- Sc2Cu2Zn in No. 71: DFT-r2SCAN EPC constant λ 0.519, average distance an electron travels between collisions at room temperature 4.049 nm
- GdAlO3 in No. 74: DFT-HSE06 calculated band gap 5.85 eV [observed: GdAlO3 (Pnma): optical gap 7.08 eV (host exciton energy)]
- alpha-NaFeO2, 300 K: r2SCAN+U median phonon mean free path for heat conduction 20 nm, median speed of heat-carrying phonons 4.0 km/s, κ-weighted median phonon relaxation time 4.7 ps
- spinel AgIn5S8: DFT-r2SCAN (remark: signs depend on the cell's orientation) piezoelectric matrix element d14 (strain-charge form) -4.0 pC/N
- HfS2 in No. 227: DFT-r2SCAN E_above_hull 9 meV atom⁻¹, cohesive energy 5.89 eV atom⁻¹, mass density 5.80 g/cm3, formation energy with SOC -1.793 eV atom⁻¹ [observed: HfS2 (P-3m1): density 6.03 g/cm³]
- TiGe7O16 in No. 69: DFT-HSE06 calculated band gap 3.75 eV
- Eu5Ru2O12 in C2/m: DFT-r2SCAN average net Bader charge per Eu atom 2.09 e, average net Bader charge per Ru atom 1.97 e, average net Bader charge per O atom -1.20 e
- gamma-GeSe, conduction electrons: HSE06 with spin–orbit coupling maximum power factor divided by relaxation time at room temperature 17 ×10¹⁰ W/(m K² s), maximum power factor divided by relaxation time at 600 K 52 ×10¹⁰ W/(m K² s), maximum power factor divided by relaxation time at 900 K 93 ×10¹⁰ W/(m K² s)
- Ca2Rh3Co in No. 166: DFT-PBEsol wavenumber of the lowest-lying optical phonon at the Brillouin zone centre (negative if imaginary) 103.8 cm-1
- YSc2InN4 in No. 99: vdW-DF2 (remark: doubtful: it includes the strain energy of another functional's geometry) enthalpy of formation -1.52 eV atom⁻¹
- L12 TiPt3(110) slab, terminated by a half-occupied layer of TiPt, with 2 Pt beneath: DFT-r2SCAN surface energy 2.28 J/m2
- Pd4Ag3Ga in I4/mmm: DFT-r2SCAN ε″ (interband, 3 eV) 9.1, ε″ (interband, 5 eV) 4.9
- SrSiV2O8 in No. 164: DFT-PBEsol volume 13.3 Å³/atom
- AgCdGaTe3 in No. 8: r2SCAN with spin–orbit coupling (remark: The undoped crystal's own electrons and holes change the coefficient by 10 μV/K or more up to 10¹⁹ per cm³ at 600 K and up to 10¹⁹ at 900 K, and the second set's often at heavier doping and lower temperature too. Those values, of which some even have their sign reversed, hang on the gap, and on giving electrons and holes the same relaxation time. r2SCAN usually makes a gap too narrow. HSE06 gives these bands a gap of 0.61 eV) undoped electrical conductivity over relaxation time along the best-conducting direction at room temperature 0.016 ×10¹⁸ per Ω m s, undoped electrical conductivity over relaxation time along the best-conducting direction at 600 K 0.44 ×10¹⁸ per Ω m s, undoped electrical conductivity over relaxation time along the best-conducting direction at 900 K 1.9 ×10¹⁸ per Ω m s, second-largest eigenvalue of the σ/τ tensor at zero doping and 300 K 0.0080 ×10¹⁸ per Ω m s, second-largest eigenvalue of the σ/τ tensor at zero doping and 600 K 0.21 ×10¹⁸ per Ω m s, second-largest eigenvalue of the σ/τ tensor at zero doping and 900 K 0.74 ×10¹⁸ per Ω m s
- HfMnRu2 in No. 123: DFT-r2SCAN reflectance (λ = 450 nm) 51 %, reflectance (λ = 550 nm) 49 %, reflectance (λ = 633 nm) 50 %, reflectance (λ = 650 nm) 50 %
- CdReF6 in No. 148: DFT-r2SCAN Weiss temperature -4.0 K
- Ba3GeO5 in No. 140: an estimate of Ce³⁺'s light (r2SCAN+U ΔSCF and a learned potential's force constants, scaled to measurement) estimated Eem (Ce³⁺, 5d→4f) 2.45 eV
- MgIn4Sn5 in P4/mmm: DFT-r2SCAN In 5s projected DOS at the Fermi level (states/eV per In atom) 0.14, In 5p projected DOS at the Fermi level (states/eV per In atom) 0.27, Sn 5s projected DOS at the Fermi level (states/eV per Sn atom) 0.071, Sn 5p projected DOS at the Fermi level (states/eV per Sn atom) 0.50
- Ta4Pd3Te16 in No. 12: r2SCAN+rVV10 DOS at EF 0.38 per eV per atom
- Fe6SiGe2(10-10) slab in No. 189, 5.6 Å slab: DFT-HSE06 calculated band gap 0.00 eV
- Sn3GeO5 in No. 4, mobile holes (h⁺): HSE06 with spin–orbit coupling Seebeck coefficient at room temperature and a carrier concentration of 1e+18 cm⁻³ 471 uV/K, Seebeck coefficient at room temperature and a carrier concentration of 1e+19 cm⁻³ 276 uV/K, Seebeck coefficient at room temperature and a carrier concentration of 1e+20 cm⁻³ 109 uV/K, Seebeck coefficient at room temperature and a carrier concentration of 1e+21 cm⁻³ 33 uV/K
- orthorhombic TmVO3: r2SCAN+U volume 10.9 Å³/atom
- Li4FeIrO6 in C2: r2SCAN+U enthalpy of formation -1.79 eV atom⁻¹
- Ni2CuZn in Cm: DFT-r2SCAN Cu-site Vzz 1.35 ×10²¹ V/m², Cu-site field-gradient asymmetry parameter 0.75, unsigned quadrupole coupling constant (QCC) of Cu 7.19 MHz, highest ν_NQR(Cu) 3.91 MHz, Zn-site Vzz 2.30 ×10²¹ V/m², Zn-site field-gradient asymmetry parameter 0.73
- PdTiF6 in No. 148, 300 K: DFT-r2SCAN intragrain lattice thermal conductivity along a for a grain size of 100 nm 3.2 W/(m·K), grain-interior phonon thermal conductivity parallel to b at 100 nm grain size 3.2 W/(m·K), phonon thermal conductivity in the c direction inside one 100 nm grain 4.3 W/(m·K)
- K8As2Se in No. 71: r2SCAN+rVV10 As-site Vzz -4.05 ×10²¹ V/m², As-site field-gradient asymmetry parameter 0.03, unsigned quadrupole coupling constant (QCC) of As 30.5 MHz, highest ν_NQR(As) 15.2 MHz, Se-site Vzz 6.34 ×10²¹ V/m², Se-site field-gradient asymmetry parameter 0.24
- Bi5O7F in No. 2: r2SCAN with spin–orbit coupling spin splitting of the valence band 0.00 meV, linear-in-k valence-band spin-splitting parameter 0.00 eV Å, spin-orbit-induced spin splitting in the conduction band 0.00 meV, conduction band spin splitting parameter αc 0.00 eV Å
- Rh2NbIn in No. 139: DFT-r2SCAN shear modulus 72.6 GPa, E-modulus 195 GPa, Poisson's ratio 0.35, mass density 10.7 g/cm3, bulk modulus 210 GPa, universal anisotropic index 1.2
- Na(100) (Im-3m) grown on YbSi2(11-20) (P6/mmm): r2SCAN+rVV10 work of interfacial separation 0.894 J/m2, minimum distance across the interface d_min 2.95 Å
- BaCa2OsO6(O2) in P-1: DFT-r2SCAN average electron effective mass 1.00 mₑ
- AgGaTeS in Pna21, temperature: 900, bands: hse06, carriers: electrons, doping: 19: phonons at Γ and the response to a field (r2SCAN) static relative permittivity supplied to AMSET 10.6, polar phonon effective energy ħω_eff 24 meV
- MnRuPdAl in F-43m: DFT-HSE06 (remark: not the ground state) enthalpy of formation -0.68 eV atom⁻¹